With DFT-HSE06, we obtain for Rb2ReO2F4 [Cmc21] a sizes of the largest moments within atomic spheres (Re) of 0.36 μB.
With DFT-r2SCAN, we obtain for orthorhombic Bi2SiO5 [Cmc2_1, No. 36] a shear modulus of 51 GPa and a Young's modulus of 125 GPa.
With HSE06@PBE, we obtain for orthorhombic NaTaO3 [Pnma] a calculated smallest direct gap of 4.514 eV. In experiments on NaTaO3 (Pnma), the optical gap is 4.0 eV (at room temperature, from the onset of optical absorption).
Calculations on monoclinic PCl5 [C2/m, No. 12] with r2SCAN+rVV10 shifted to the HSE06 gap yield an onset of direct absorption at 1 per μm of 3.19 eV, a calculated onset above band gap of 0.05 eV, an onset of direct absorption at 10 per μm of 3.26 eV, a direct absorption at 589 nm of 0.00 per μm and an efficiency of an ideal solar cell 0.5 μm thick by direct absorption of 2.6 %.